When MoAlB MAB phase is calculated with r2SCAN meta-GGA, the formation energy relative to the convex hull is 0.0 meV per atom, the E<sub>coh</sub> is 5.62 eV per atom, the density of states at the Fermi level is 0.22 per eV per atom, the γ<sub>band</sub> is 1.53 mJ/(mol K²) and the crystallographic density D<sub>x</sub> is 6.41 g/cm3. In experiments on it, the Sommerfeld coefficient is 1.941 mJ/(mol K²) (from the low-temperature heat capacity, on a polycrystal) and the density is 6.373 g/cm³.
We ran r2SCAN meta-GGA on Y2SnSi2 (space group P4/mbm) and found that its formation energy relative to the convex hull is 50 meV per atom, its E<sub>coh</sub> is 4.87 eV per atom, its density of states at the Fermi level is 0.41 per eV per atom, its γ<sub>band</sub> is 4.85 mJ/(mol K²), its crystallographic density D<sub>x</sub> is 5.26 g/cm3 and its E<sub>form</sub> (SOC) is -0.701 eV per atom.
We ran r2SCAN meta-GGA on Ba3 Cr1 N3 (space group Cmcm) and found that its formation energy relative to the convex hull is 125 meV per atom, its E<sub>coh</sub> is 4.24 eV per atom, its density of states at the Fermi level is 0.37 per eV per atom, its γ<sub>band</sub> is 6.09 mJ/(mol K²) and its crystallographic density D<sub>x</sub> is 5.71 g/cm3.
We ran r2SCAN meta-GGA on Ca3AuAl3Sn2 (space group P-62m) and found that its formation energy relative to the convex hull is 16 meV per atom, its E<sub>coh</sub> is 3.61 eV per atom, its density of states at the Fermi level is 0.17 per eV per atom, its γ<sub>band</sub> is 3.60 mJ/(mol K²), its crystallographic density D<sub>x</sub> is 5.09 g/cm3 and its E<sub>form</sub> (SOC) is -0.628 eV per atom.
We ran r2SCAN meta-GGA on Pt8 Rh2 Zr1 (space group C2/m) and found that its formation energy relative to the convex hull is 42 meV per atom, its E<sub>coh</sub> is 6.04 eV per atom, its density of states at the Fermi level is 1.03 per eV per atom, its γ<sub>band</sub> is 26.7 mJ/(mol K²), its crystallographic density D<sub>x</sub> is 18.16 g/cm3 and its E<sub>form</sub> (SOC) is -0.388 eV per atom.
When Ag2 F4 Li1 (space group Fddd) is calculated with r2SCAN meta-GGA, the formation energy relative to the convex hull is 42 meV per atom, the E<sub>coh</sub> is 3.32 eV per atom, the density of states at the Fermi level is 0.25 per eV per atom, the γ<sub>band</sub> is 4.06 mJ/(mol K²) and the crystallographic density D<sub>x</sub> is 5.31 g/cm3.
When In1 Pd6 Sn1 (space group P4/mmm) is calculated with r2SCAN meta-GGA, the formation energy relative to the convex hull is 17 meV per atom, the E<sub>coh</sub> is 4.27 eV per atom, the density of states at the Fermi level is 0.63 per eV per atom, the γ<sub>band</sub> is 11.84 mJ/(mol K²), the crystallographic density D<sub>x</sub> is 11.31 g/cm3 and the E<sub>form</sub> (SOC) is -0.480 eV per atom.
We ran r2SCAN meta-GGA on Ba2 Ir1 O4 (space group I4<sub>1</sub>/acd) and found that its formation energy relative to the convex hull is 12 meV per atom, its E<sub>coh</sub> is 5.35 eV per atom, its density of states at the Fermi level is 0.33 per eV per atom, its γ<sub>band</sub> is 5.39 mJ/(mol K²), its crystallographic density D<sub>x</sub> is 8.16 g/cm3 and its E<sub>form</sub> (SOC) is -2.150 eV per atom.
When Ni1 Sb5 Ti10 (space group I422) is calculated with r2SCAN meta-GGA, the formation energy relative to the convex hull is 0.0 meV per atom, the E<sub>coh</sub> is 4.58 eV per atom, the density of states at the Fermi level is 0.69 per eV per atom, the γ<sub>band</sub> is 25.9 mJ/(mol K²), the crystallographic density D<sub>x</sub> is 6.70 g/cm3 and the E<sub>form</sub> (SOC) is -0.567 eV per atom.
We ran r2SCAN meta-GGA on CoMnS3 (space group P-1) and found that its formation energy relative to the convex hull is 73 meV per atom, its E<sub>coh</sub> is 4.02 eV per atom, its density of states at the Fermi level is 0.15 per eV per atom, its γ<sub>band</sub> is 1.80 mJ/(mol K²) and its crystallographic density D<sub>x</sub> is 4.24 g/cm3.
We ran r2SCAN+rVV10 on H1 S1 Ta1 (space group P-3m1) and found that its formation energy relative to the convex hull is 0.0 meV per atom, its E<sub>coh</sub> is 5.35 eV per atom, its density of states at the Fermi level is 0.12 per eV per atom, its γ<sub>band</sub> is 0.87 mJ/(mol K²), its crystallographic density D<sub>x</sub> is 8.77 g/cm3 and its E<sub>form</sub> (SOC) is -0.761 eV per atom.
When Ir1 Mg1 O6 Sr1 (space group P312) is calculated with r2SCAN meta-GGA, the formation energy relative to the convex hull is 167 meV per atom, the E<sub>coh</sub> is 4.70 eV per atom, the density of states at the Fermi level is 0.30 per eV per atom, the γ<sub>band</sub> is 6.48 mJ/(mol K²), the crystallographic density D<sub>x</sub> is 5.34 g/cm3 and the E<sub>form</sub> (SOC) is -1.636 eV per atom.